First-principles data

Calculations on neutral Y on the Al site (YAl) in hexagonal Al2Cu3Y in P6/mmm, #191 (54-atom supercell, referenced to the pure elements) with r2SCAN yield a ΔEf of 1.95 eV.
With r2SCAN, we obtain for Ta3Ir4Ga in Pmmm a nearest-neighbour Ir–Ga distance of 2.74 Å and a nearest-neighbour Ta–Ir distance of 2.76 Å.
With r2SCAN, we obtain for cubic Np3SrRb4O12 in Im-3m, #229 an absolute value of the spin moment μS at the Np site (SOC included) of 0.88 μB.
Calculations on trigonal V4MgCa7O12 in P3m1, #156 with HSE06 yield a net spin moment of 0.00 μB per atom.
With HSE06, we obtain for a neutral As interstitial in In3GaAs3Sb in P1 (32-atom cell, from the pure elements) (remark: doubtful: it includes the strain energy of another functional's geometry) a ΔEf of 1.84 eV.
With r2SCAN, we obtain for cubic ZnPdTi6 in Pm-3, #200 a shear modulus μ of 50.6 GPa, a Young's modulus E of 134 GPa, a Poisson's coefficient ν of 0.32, a density of 5.92 g/cm^3, a bulk modulus of 127 GPa and a universal anisotropy of 0.21.
Measurements on Y (P63/mmc) find a volume of 33.79 Å³/atom (diffraction). With r2SCAN, we obtain for fcc Y in Fm-3m a volume per atom of 33.2 Å³ per atom.
Calculations on trigonal Bi2ZnMgBa in P3m1, #156 with r2SCAN+rVV10 yield a Vzz at the Ba nucleus of -2.02 ×10²¹ V/m², an electric field gradient asymmetry η at the barium nucleus of 0.00, an absolute value of the nuclear quadrupole coupling constant of barium of 11.5 MHz, a highest nuclear quadrupole resonance frequency of barium of 5.77 MHz, a Vzz at the Mg nucleus of -0.13 ×10²¹ V/m² and an electric field gradient asymmetry η at the magnesium nucleus of 0.00.
Calculations on Cl substituting for Br (2-fold site) in KBr3 in R-3m (1 in 24) with r2SCAN yield a length of lattice vector a of 5.291 Å, a unit-cell edge length c of 23.24 Å, a mean distance between the dopant and its 2 nearest neighbours of 2.449 Å and a volumetric strain based on volume per atom of -0.311 %.
With r2SCAN with HSE06 band edges, we obtain for interstitial H in rhombohedral YOF in R-3m (in the growth that favours it most) a defect formation energy E^f for a mid-gap Fermi level of 1.51 eV.
With r2SCAN, we obtain for orthorhombic GaTi3B4 in Pmmm, #47 a density of 5.239 g/cm^3, an average nearest-neighbor distance ⟨dNN⟩ of 2.039 Å, a length of lattice vector a of 3.029 Å, a lattice parameter b of 3.301 Å, a unit-cell edge length c of 8.134 Å and an average of the 2 shortest interatomic distances from the Ga site of 2.315 Å.
Calculations on orthorhombic SnScAgS3 in Pnma, #62 with r2SCAN shifted to the HSE06 gap yield a computed absorption onset energy minus bandgap of 0.30 eV, a photon energy hν at the 10 per micron onset of direct absorption of 2.69 eV, a direct optical absorption coefficient α at λ = 589 nm of 0.036 per μm and a theoretical maximum power conversion efficiency of a 0.5 μm thick solar cell from direct absorption of 14.5 %.
Calculations on triclinic C4H8MgN2O8S in P-1, #2 with r2SCAN+rVV10 yield a conduction-band effective mass of 32.00 m_0.
With r2SCAN+rVV10, we obtain for an Os (10-10) contact to single-layer SnSe (remark: the sheet didn't stay whole) an unrelaxed separation energy per unit area of 3.302 J/m², a height of the monolayer above the substrate surface of 1.986 Å, a contact work function of 5.178 eV and a ΔE_vac on adding the sheet of -0.837 eV.
Experiment gives NdPO4 (P21/c) a shear modulus of 61 GPa (monazite) and a Young's modulus of 164 GPa (polycrystal). Calculations on NdPO4 in P21/c with r2SCAN+D4 yield a shear modulus (isotropic average) of 64.1 GPa, a Young's modulus (isotropic average) of 165 GPa, a ν (polycrystalline) of 0.288, a single-crystal elastic constant C11 of 279 GPa, a single-crystal elastic constant C12 of 73.7 GPa and a single-crystal elastic constant C13 of 76.9 GPa.
In experiments on MgSnO3 (phase not stated), the optical gap is 3.38 eV (film, direct allowed, spray-deposited from 1:1 Mg:Sn solution, annealed at 500 C, Tauc plot). With r2SCANh, we obtain for ilmenite-type MgSnO3 in R-3 a computed bandgap energy of 4.48 eV.
With HSE06 with spin–orbit coupling, we obtain for hole carriers in hexagonal AlInO3 in P6_3/mmc, #194 a Seebeck coefficient at 300 K and a carrier concentration of 1e+18 cm⁻³ of 714 μV/K, a Seebeck coefficient at 300 K and a carrier concentration of 1e+19 cm⁻³ of 516 μV/K, a Seebeck coefficient at 300 K and a carrier concentration of 1e+20 cm⁻³ of 320 μV/K and a Seebeck coefficient at 300 K and a carrier concentration of 1e+21 cm⁻³ of 150 μV/K.
With r2SCAN+rVV10 with HSE06 band edges, we obtain for the TiN (100)/CaO (100) interface (remark: this method failed a lab check: a barrier's change between two metals on one substrate) an n-type barrier height of 1.69 eV and a p-type barrier height of 3.62 eV.
As measured, Mn2Sr2O5 (Pbam) has a Néel temperature of 375 K (by neutron diffraction, on a powder). With r2SCAN, we obtain for orthorhombic Mn2Sr2O5 in Pbam, #55 a Néel temperature of 375 K and a TMF of 531 K.
Calculations on trigonal ZrNaRbCl6 in P-31c, #163 with r2SCAN+rVV10 yield an absolute value of the nuclear quadrupole coupling constant of sodium of 0.478 MHz, a highest nuclear quadrupole resonance frequency of sodium of 0.239 MHz, a Vzz at the Zr nucleus of -0.72 ×10²¹ V/m², an electric field gradient asymmetry η at the zirconium nucleus of 0.00, an absolute value of the nuclear quadrupole coupling constant of zirconium of 3.06 MHz and a highest nuclear quadrupole resonance frequency of zirconium of 0.918 MHz.
Calculations on La2Cu4ZnGe3 in P-4m2 with r2SCAN yield a hyperbolic spectral bandwidth Δ(ħω) of 0.00 eV and an interband ε2 averaged over 800–2500 nm of 30.
With rVV10, we obtain for monoclinic AsNS2F6 in C2/m, #12 (at 0.5 GPa) a lowest ω_opt(Γ) (< 0 if imaginary) of 57.72 cm⁻¹.
Calculations on KTl3V2Cl9 in C2/m with r2SCAN+U+rVV10 yield a hull distance of 60 meV per atom, a density of 4.28 g/cm^3 and a DFT+SOC formation energy of -1.417 eV/atom.
Calculations on delta-Ni3Ta (temp. 300 K) with r2SCAN (remark: metallic, and in good metals electrons carry most of the heat; the lattice part leaves out scattering by electrons, so may be too high) yield a κL along a of 9.4 W m⁻¹ K⁻¹, a b-axis lattice thermal conductivity of 11 W m⁻¹ K⁻¹ and a κph ∥ c of 7.8 W m⁻¹ K⁻¹.
With r2SCAN, we obtain for triclinic VFe2S4 in P-1, #2 a Fe 3d electron count per atom (filled states) of 6.2, an occupied Fe 3d band center relative to the Fermi level of -4.07 eV, a V 3d electron count per atom (filled states) of 3.7, an occupied V 3d band center relative to the Fermi level of -2.09 eV, a S 3p electron count per atom (filled states) of 4.8 and an occupied S 3p band center relative to the Fermi level of -3.84 eV.
With r2SCAN, we obtain for tetragonal Al2Pd2La in P4/nmm, #129 a ρλ along the worst axis of 34.4 ×10⁻¹⁶ Ω m².
Calculations on the Ta self-interstitial (Ta_i) in orthorhombic TaZn2N3 in Cmc2_1, #36 with r2SCAN with HSE06 band edges (remark: further charges may be stable) yield a charge-state transition level (+4/+3) referenced to the VBM of 1.49 eV, a charge-state transition level (+4/+3) under the CBM of 2.01 eV, a charge-state transition level (+3/+2) referenced to the VBM of 2.40 eV and a charge-state transition level (+3/+2) under the CBM of 1.09 eV.
With r2SCAN, we obtain for tetragonal AuFeZr4 in P4/mcc, #124 a Vzz at the Zr nucleus of 7.78 ×10²¹ V/m², an electric field gradient asymmetry η at the zirconium nucleus of 0.41, an absolute value of the nuclear quadrupole coupling constant of zirconium of 33.1 MHz, a highest nuclear quadrupole resonance frequency of zirconium of 9.63 MHz, a Vzz at the Fe nucleus of -3.32 ×10²¹ V/m² and an electric field gradient asymmetry η at the iron nucleus of 0.00.
With LDA, we obtain for trigonal Mg2SrF6 in P-31m, #162 a volume per atom of 12.9 Å³ per atom.
With r2SCAN+rVV10, we obtain for Ca(111) on YOF(0001) (rhombohedral oxyfluoride structure) (remark: this method failed its lab check) a work of separation of 0.69 J/m², an adhesion work (no more than twice the surface energy of the metal) of 0.69 J/m² and a contact angle (CA) of 77 degrees.
With r2SCAN, we obtain for orthorhombic FeCr2 in Fmmm, #69 a formation enthalpy of 0.23 eV/atom.
With r2SCAN, we obtain for YNiIn in P-62m a volume per atom of 20.0 Å³ per atom.